r2SCAN run on SrZn2As2 [P-3m1], at 300 K finished: phonon thermal conductivity = 5.0 W/(m K), phonon thermal conductivity of the isotopically pure crystal = 5.1 W/(m K), lattice contribution to the thermal conductivity with 100 nm grains = 3.3 W/(m K), thermal diffusivity due to phonons = 2.8 mm²/s, CV per unit volume = 1.78 MJ/(m³ K), anharmonic phonon linewidth as a percentage of phonon frequency (weighted by heat capacity) = 2.1
r2SCAN run on BaBPO5 [P3121], at 600 K finished: lattice contribution to the thermal conductivity parallel to a = 0.93 W/(m K), lattice thermal conductivity along the b axis = 0.93 W/(m K), phonon thermal conductivity parallel to c = 3.0 W/(m K)
r2SCAN+rVV10 run on Si2Te3 [P-31m], temp. 300 K finished: phonon thermal conductivity = 3.4 W/(m K), phonon thermal conductivity of the isotopically pure crystal = 3.4 W/(m K), lattice contribution to the thermal conductivity with 100 nm grains = 2.2 W/(m K), thermal diffusivity due to phonons = 2.4 mm²/s, CV per unit volume = 1.37 MJ/(m³ K), anharmonic phonon linewidth as a percentage of phonon frequency (weighted by heat capacity) = 3.0
r2SCAN run on LaCuO3 [Pbcm], at 600 K finished: lattice contribution to the thermal conductivity parallel to a = 4.0 W/(m K), lattice thermal conductivity along the b axis = 3.7 W/(m K), phonon thermal conductivity parallel to c = 5.9 W/(m K)
r2SCAN run on half-Heusler ErNiSb [F-43m], at 300 K finished: phonon thermal conductivity = 10 W/(m K), phonon thermal conductivity of the isotopically pure crystal = 11 W/(m K), lattice contribution to the thermal conductivity with 100 nm grains = 6.8 W/(m K), thermal diffusivity due to phonons = 5.3 mm²/s, CV per unit volume = 1.94 MJ/(m³ K), anharmonic phonon linewidth as a percentage of phonon frequency (weighted by heat capacity) = 0.93 [measured: thermal conductivity 4 W/(m K) (polycrystal, 295 K, less the electrons' part, laser flash with Dulong-Petit heat capacity)]
r2SCAN run on Zn3Al2S6 [R3], temp. 300 K finished: phonon thermal conductivity = 11 W/(m K), phonon thermal conductivity of the isotopically pure crystal = 12 W/(m K), lattice contribution to the thermal conductivity with 100 nm grains = 4.2 W/(m K), thermal diffusivity due to phonons = 6.4 mm²/s, CV per unit volume = 1.75 MJ/(m³ K), anharmonic phonon linewidth as a percentage of phonon frequency (weighted by heat capacity) = 1.2
r2SCAN+U run on sarcopside-type Ni3(PO4)2 [P21/c], at 300 K finished: lattice contribution to the thermal conductivity parallel to a = 7.3 W/(m K), lattice thermal conductivity along the b axis = 10 W/(m K), phonon thermal conductivity parallel to c = 7.9 W/(m K)
r2SCAN run on La2SiO4Te [Pbcm], at 300 K finished: lattice contribution to the thermal conductivity parallel to a = 2.7 W/(m K), lattice thermal conductivity along the b axis = 2.8 W/(m K), phonon thermal conductivity parallel to c = 2.1 W/(m K)
r2SCAN run on OsSbTe [P2_1/c], temp. 300 K finished: lattice contribution to the thermal conductivity parallel to a = 21 W/(m K), lattice thermal conductivity along the b axis = 20 W/(m K), phonon thermal conductivity parallel to c = 21 W/(m K)
r2SCAN run on Ba4Ir3NbO12 [R-3m], temp. 600 K finished: phonon thermal conductivity = 2.4 W/(m K), phonon thermal conductivity of the isotopically pure crystal = 2.4 W/(m K), lattice contribution to the thermal conductivity with 100 nm grains = 2.1 W/(m K), thermal diffusivity due to phonons = 0.84 mm²/s, CV per unit volume = 2.82 MJ/(m³ K), anharmonic phonon linewidth as a percentage of phonon frequency (weighted by heat capacity) = 3.3
r2SCAN run on Ca12Be17O29 [F-43m], temp. 300 K finished: phonon thermal conductivity = 5.0 W/(m K), phonon thermal conductivity of the isotopically pure crystal = 5.1 W/(m K), lattice contribution to the thermal conductivity with 100 nm grains = 3.3 W/(m K), thermal diffusivity due to phonons = 2.1 mm²/s, CV per unit volume = 2.32 MJ/(m³ K), anharmonic phonon linewidth as a percentage of phonon frequency (weighted by heat capacity) = 1.7
r2SCAN run on Ti2Se [Pnma], at 300 K (remark: metallic, and in good metals electrons carry most of the heat; the lattice part leaves out scattering by electrons, so may be too high) finished: phonon thermal conductivity = 7.9 W/(m K), phonon thermal conductivity of the isotopically pure crystal = 8.3 W/(m K), lattice contribution to the thermal conductivity with 100 nm grains = 5.2 W/(m K), thermal diffusivity due to phonons = 3.4 mm²/s, CV per unit volume = 2.33 MJ/(m³ K), anharmonic phonon linewidth as a percentage of phonon frequency (weighted by heat capacity) = 0.45
r2SCAN+rVV10 run on Rh2Te2IBr [Cm], temp. 300 K finished: phonon thermal conductivity = 6.5 W/(m K), phonon thermal conductivity of the isotopically pure crystal = 6.6 W/(m K), lattice contribution to the thermal conductivity with 100 nm grains = 4.3 W/(m K), thermal diffusivity due to phonons = 4.4 mm²/s, CV per unit volume = 1.50 MJ/(m³ K), anharmonic phonon linewidth as a percentage of phonon frequency (weighted by heat capacity) = 1.1
r2SCAN run on NaSi [C2/c], temp. 300 K finished: lattice contribution to the thermal conductivity parallel to a = 0.74 W/(m K), lattice thermal conductivity along the b axis = 0.57 W/(m K), phonon thermal conductivity parallel to c = 0.73 W/(m K)
r2SCAN run on TlScS2 [P6_3/mmc], temp. 300 K finished: phonon thermal conductivity = 2.3 W/(m K), phonon thermal conductivity of the isotopically pure crystal = 2.3 W/(m K), lattice contribution to the thermal conductivity with 100 nm grains = 1.9 W/(m K), thermal diffusivity due to phonons = 1.4 mm²/s, CV per unit volume = 1.67 MJ/(m³ K), anharmonic phonon linewidth as a percentage of phonon frequency (weighted by heat capacity) = 6.2
r2SCAN run on SrLaAl3O7 [Cmm2], at 600 K finished: lattice contribution to the thermal conductivity parallel to a = 2.0 W/(m K), lattice thermal conductivity along the b axis = 2.2 W/(m K), phonon thermal conductivity parallel to c = 1.7 W/(m K)
r2SCAN run on Ba2Ta15O32 [R-3], temp. 300 K (remark: metallic, and in good metals electrons carry most of the heat; the lattice part leaves out scattering by electrons, so may be too high) finished: phonon thermal conductivity = 2.3 W/(m K), phonon thermal conductivity of the isotopically pure crystal = 2.3 W/(m K), lattice contribution to the thermal conductivity with 100 nm grains = 1.7 W/(m K), thermal diffusivity due to phonons = 0.91 mm²/s, CV per unit volume = 2.51 MJ/(m³ K), anharmonic phonon linewidth as a percentage of phonon frequency (weighted by heat capacity) = 1.8
r2SCAN+U run on MgFeIrO6 [P-31c], temp. 300 K (remark: metallic, and in good metals electrons carry most of the heat; the lattice part leaves out scattering by electrons, so may be too high) finished: phonon thermal conductivity = 5.7 W/(m K), phonon thermal conductivity of the isotopically pure crystal = 5.7 W/(m K), lattice contribution to the thermal conductivity with 100 nm grains = 3.8 W/(m K), thermal diffusivity due to phonons = 1.9 mm²/s, CV per unit volume = 3.00 MJ/(m³ K), anharmonic phonon linewidth as a percentage of phonon frequency (weighted by heat capacity) = 1.7
r2SCAN run on Cs4KLiGa2F12 [R-3m], temp. 300 K finished: phonon thermal conductivity = 0.80 W/(m K), phonon thermal conductivity of the isotopically pure crystal = 0.80 W/(m K), lattice contribution to the thermal conductivity with 100 nm grains = 0.72 W/(m K), thermal diffusivity due to phonons = 0.39 mm²/s, CV per unit volume = 2.08 MJ/(m³ K), anharmonic phonon linewidth as a percentage of phonon frequency (weighted by heat capacity) = 6.9
r2SCAN+rVV10 run on EuIBr [Pnma], temp. 600 K finished: phonon thermal conductivity = 0.46 W/(m K), phonon thermal conductivity of the isotopically pure crystal = 0.46 W/(m K), lattice contribution to the thermal conductivity with 100 nm grains = 0.44 W/(m K), thermal diffusivity due to phonons = 0.36 mm²/s, CV per unit volume = 1.29 MJ/(m³ K), anharmonic phonon linewidth as a percentage of phonon frequency (weighted by heat capacity) = 7.8
r2SCAN+rVV10 run on chalcopyrite LiAlTe2, temp. 300 K finished: phonon thermal conductivity = 6.3 W/(m K), phonon thermal conductivity of the isotopically pure crystal = 6.6 W/(m K), lattice contribution to the thermal conductivity with 100 nm grains = 3.3 W/(m K), thermal diffusivity due to phonons = 4.9 mm²/s, CV per unit volume = 1.27 MJ/(m³ K), anharmonic phonon linewidth as a percentage of phonon frequency (weighted by heat capacity) = 1.0
r2SCAN+U run on Co2(SeO3)F2 [Pnma], temp. 600 K finished: lattice contribution to the thermal conductivity parallel to a = 2.5 W/(m K), lattice thermal conductivity along the b axis = 3.6 W/(m K), phonon thermal conductivity parallel to c = 2.1 W/(m K)
r2SCAN+U run on BaV4O9 [P2/c], temp. 600 K finished: phonon thermal conductivity = 2.0 W/(m K), phonon thermal conductivity of the isotopically pure crystal = 2.0 W/(m K), lattice contribution to the thermal conductivity with 100 nm grains = 1.8 W/(m K), thermal diffusivity due to phonons = 0.65 mm²/s, CV per unit volume = 3.16 MJ/(m³ K), anharmonic phonon linewidth as a percentage of phonon frequency (weighted by heat capacity) = 4.2
r2SCAN+rVV10 run on Rb4La3YS8 [R-3m], temp. 600 K finished: lattice contribution to the thermal conductivity parallel to a = 1.5 W/(m K), lattice thermal conductivity along the b axis = 1.5 W/(m K), phonon thermal conductivity parallel to c = 1.2 W/(m K)